First-principles data

Task: estimate the r2SCAN+D4 result for LiPH2Se2 [No. 12].
Answer: heat of formation -0.44 eV per atom

Task: estimate the DFT (PBE) result for TlNaBa2I6 [P4/mmm].
Answer: m_e* 0.67 mₑ

Q: What does r2SCAN meta-GGA give for GdOF [No. 8]?
A: The density ρ is 5.36 g/cm³, the decomposition energy ΔE_d (compound minus competing phases) is 171 meV/atom and the cohesive energy is 6.52 eV per atom.
Experimentally, GdOF (phase not stated) has a density of 7.67 g/cm³.

Task: estimate the MACE-MPA-0 (machine-learned potential) result for ZrSiC2 [No. 156].
Answer: frequency of the lowest Γ-point optical mode (negative values denote imaginary frequencies) 126.7 cm⁻¹

Q: What does r2SCAN+rVV10 give for BiOI [Pnma]?
A: The mean atomic volume is 25.5 A^3/atom.
As measured, BiOI (P4/nmm) has a volume of 24.16 Å³/atom (diffraction).

Task: estimate the r2SCAN meta-GGA result for BaSbO2Cl [No. 63].
Answer: computed E_P at the smallest direct gap 0.01 eV

Q: What does r2SCAN meta-GGA give for RbCuS [No. 63]?
A: The electronic dielectric permittivity ε_el (r2SCAN meta-GGA) is 3.59.

Task: estimate the PET-OMAD-S (machine-learned potential) result for wurtzite AlP [P63mc].
Answer: mean atomic volume 20.5 A^3/atom

Q: What does a learned potential, quasi-harmonic to first order, on a structure that the potential relaxed and DFT didn't give for BaSrPt [No. 160]?
A: The average linear thermal expansion coefficient at room temperature (machine-learning potential) is 11.9 ppm/°C, the average coefficient of linear thermal expansion between 300 and 1000 K from a machine-learned interatomic potential is 12.1 ppm/°C, the Grüneisen parameter γ at room temperature (MLIP) is 0.66, the α_V K_T (300 K, ML potential) is 0.67 MPa/K, the a-axis CTE at room temperature (MLIP) is 11.9 ppm/°C and the linear thermal expansivity parallel to b at room temperature (machine-learned force field) is 11.9 ppm/°C.

Q: What does r2SCAN meta-GGA give for Li3CdZn2Sb3 [Imm2]?
A: The density ρ is 5.18 g/cm³, the decomposition energy ΔE_d (compound minus competing phases) is 9 meV/atom and the cohesive energy is 2.27 eV per atom.

Task: estimate the r2SCAN meta-GGA result for CaPd2P2 [No. 139].
Answer: density ρ 6.267 g/cm³, ⟨d_NN⟩ 2.478 Å, cell length a 4.149 Å, c 9.695 Å and mean bond length between the P site and its 5 nearest neighbours 2.409 Å
Measurements on CaPd2P2 (I4/mmm) find a = 4.145 Å (ThCr2Si2 type, X-ray powder diffraction).

Task: estimate the DFT (PBE) result for Ag3BO3-I [R32].
Answer: density ρ 6.47 g/cm³, decomposition energy ΔE_d (compound minus competing phases) 71 meV/atom, cohesive energy 4.15 eV per atom and DOS at E_F 0.17 per eV per atom